First-principles data

With DFT-r2SCAN, we obtain for Pb3TiO5 (space group P21) a vibrational free energy (50 K) of 49 meV/atom, a vibrational free energy (100 K) of 45 meV/atom, a vibrational free energy (200 K) of 27 meV/atom, a vibrational free energy (298 K) of 0.0 meV/atom, a vibrational free energy (600 K) of -122 meV/atom and a vibrational free energy (1000 K) of -339 meV/atom.
Calculations on tetragonal HfCuGe₂ (space group P4/nmm) with DFT-r2SCAN yield a width of the hyperbolic range of photon energy of 0.00 eV, a chroma C* of 7, a lightness L* of 79, a redness a* of -3, a yellowness b* of 6 and a least plasma energy over polarisations of 3.78 eV.
Calculations on tetragonal ordered Hf₀.₅Zr₀.₅RuSb (space group P4̄m2) (+2.4% [110] uniaxial strain, lateral dimensions fixed) with MACE-MPA-0 (machine-learned potential) yield an energy relative to the unstrained cell of 8.648 meV/atom and a uniaxial stress, positive in tension of 5.362 GPa.
With DFT-r2SCAN, we obtain for Co3CuAl4 (space group P4/mmm) an interband ε2 (3 eV) of 11 and an interband ε2 (5 eV) of 9.2.
With DFT-r2SCAN, we obtain for Ca4SnS5 (space group I4) a rms displacement along one axis at 0 K (Ca) of 0.052 Å, a rms displacement along one axis at 0 K (Sn) of 0.043 Å and a rms displacement along one axis at 0 K (S) of 0.054 Å.
With r²SCAN+rVV10 with HSE06 band edges, we obtain for magnesium at the dysprosium position (MgDy) in trigonal DyAl₃Cl₁₂ (space group P3₁12) (remark: 4f levels left out) a transition level above valence band (+1/0) of 0.20 eV, a transition level below conduction band (+1/0) of 5.50 eV, a transition level above valence band (0/-1) of 1.22 eV and a transition level below conduction band (0/-1) of 4.48 eV.
With DFT-r2SCAN, we obtain for orthorhombic CaS₃ (space group Aea2) (at the lattice parameters of SrS₃) a lowest optical phonon at the zone centre (negative if imaginary) of -55.42 cm⁻¹.
Calculations on monoclinic Ti₄CoAl₃ (space group Cm) (-0.5% biaxial strain parallel to (001)) with DFT-PBEsol yield a volume of 15.0 Å³/atom.
With DFT-r2SCAN, we obtain for Mg3ZnGa (space group C2/m) a formation energy of -0.09 eV/atom.
With AM05, we obtain for L12 TiPt3 (space group Pm-3m) a density of states within about 0.4 eV of the Fermi level of 0.748 states/eV per atom.
Calculations on monoclinic GdCrOSe₂ (space group C2/m) with DFT-r2SCAN yield a shear modulus of 55.1 GPa, a Young's modulus of 140 GPa, a Poisson ratio of 0.27, a density of 7.11 g/cm³, a hydrostatic bulk modulus of 100 GPa and a universal anisotropy index of 0.23.
Calculations on amorphous Y₂O₃-SiO₂-Al₂O₃ (molar ratio 32.8:50.7:16.4) with a learned potential yield a density of 3.819 g/cm³, a number density of 75.505 atoms/nm³ and a mean coordination of the cations of 5.229.
With DFT-r2SCAN, we obtain for CaZnGa (space group Pnma) a mean interband ε2 from 800 to 2500 nm of 26.
Calculations on orthorhombic Cr₂MnZnN (space group Amm2) with DFT-r2SCAN yield an elastic constant (C44) of 107 GPa, an elastic constant (C55) of 85.1 GPa and an elastic constant (C66) of 72.6 GPa.
With DFT-r2SCAN, we obtain for Ce2Np2S7 (space group Imm2) a magnetisation of 0.38 T and a spin polarisation at Fermi level of 100 %.
With DFT-r2SCAN, we obtain for orthorhombic Mn₂FeSn (space group Imm2) (remark: metallic, and in good metals electrons carry most of the heat) a bulk over shear modulus of 2.08, a longitudinal sound speed of 4.45 km/s, a transverse sound speed of 2.41 km/s, a mean sound speed of 2.69 km/s, a Debye temperature of 322 K and a minimum lattice thermal conductivity of 0.83 W/(m K).
With revPBE, we obtain for bytízite (Cu₃SbSe₃) a formation energy of -0.10 eV/atom. In experiments on it, the formation enthalpy is -164 kJ/mol (powder, 298 K, EMF).
With DFT-r2SCAN, we obtain for orthorhombic Zr₃RhC (space group Cmcm) a states at the Fermi level per eV per atom of its element (Zr 4d) of 1.07, a states at the Fermi level per eV per atom of its element (Rh 4d) of 0.50 and a states at the Fermi level per eV per atom of its element (C 2p) of 0.15.
With r²SCAN+U, we obtain for tetragonal FeTiSbO₆ (space group P4₂nm) (T = 300 K) a cubic forces at classical thermal displacements percent of harmonic of 14, a four phonon percent of heat carrying phonons scattering of 4 and a tunnelling percent of conductivity of 4.
With DFT-r2SCAN, we obtain for tetragonal YSc₂Fe (space group P4/mmm) an interband ε2 (0.5 eV) of 38, an interband ε2 (0.75 eV) of 26, an interband ε2 (1 eV) of 26, an interband ε2 (1.25 eV) of 29, an interband ε2 (1.5 eV) of 22 and an interband ε2 (2 eV) of 15.
Calculations on Hf4ZrS6Se4 (space group P3m1) (at 0.5 GPa) with HSE06+D3 yield a lattice constant a of 3.663 Å, a lattice constant c of 30.24 Å, a density of 6.207 g/cm³ and a mean distance to the nearest neighbour of 2.568 Å.
Calculations on monoclinic MgVPO₂F₈ (space group Cm) with BEEF-vdW yield a volume of 14.8 Å³/atom.
Calculations on monoclinic InGa₂NAs₂ (space group Cm) with DFT-r2SCAN (remark: without LO-TO splitting) yield a highest zone-center phonon frequency of 563 cm-1.
Calculations on orthorhombic CuCdVO₄ (space group Cmcm) with DFT-HSE06 yield a computed least direct gap of 2.43 eV.